Calculations on BiSF [#156] with r2SCAN+D3(BJ) yield a volume of 20.1 Å³ per atom.

With DFT-r2SCAN, we obtain for RuCrV2 [#123] a volume of 13.1 Å³ per atom.

Calculations on RuCdO4 [#13] with DFT-r2SCAN yield a mean Bader basin volume (Cd) of 13.9 Å³, a mean Bader basin volume (Ru) of 9.6 Å³ and a mean Bader basin volume (O) of 12.6 Å³.

Calculations on Hf2VS2Se4 [Cm] (+2% biaxial strain in the (001) plane) with r2SCAN+D3(BJ) yield a net moment of 0.12 μB per atom.

With DFT-r2SCAN, we obtain for CuCaCsH4 [#11] a volume of 16.4 Å³ per atom.

Calculations on CoNi5S8 [#166] with r2SCAN, harmonic yield a lowest optical phonon at Γ (negative if imaginary) by r2SCAN of 155 cm⁻¹, a highest phonon at Γ without the LO shift by r2SCAN of 416 cm⁻¹, a lowest phonon among the waves that double the cell (negative if imaginary) by r2SCAN of 87 cm⁻¹, a most imaginary phonon (negative, or 0 if there is none) by r2SCAN of 0 cm⁻¹, a top of the phonon spectrum by r2SCAN of 416 cm⁻¹ and a mean phonon frequency by r2SCAN of 267 cm⁻¹.

Calculations on KCuZrS3 [Cmcm] with DFT-HSE06 yield a calculated band gap of 1.49 eV. In experiments on it, the optical gap is 1.4 eV (at an unstated temperature, by diffuse reflectance, on a powder).

With r2SCAN+rVV10, we obtain for ZnK2SbH [#11] an electron density of states mass of 2.9 m_e, an effective density of conduction states at 300 K of 1.2e+20 per cm³, a distance to the next conduction band of 0.00 eV, a hole mass of 0.97 m_e, a hole density of states mass of 8.0 m_e and an effective density of valence states at 300 K of 5.7e+20 per cm³.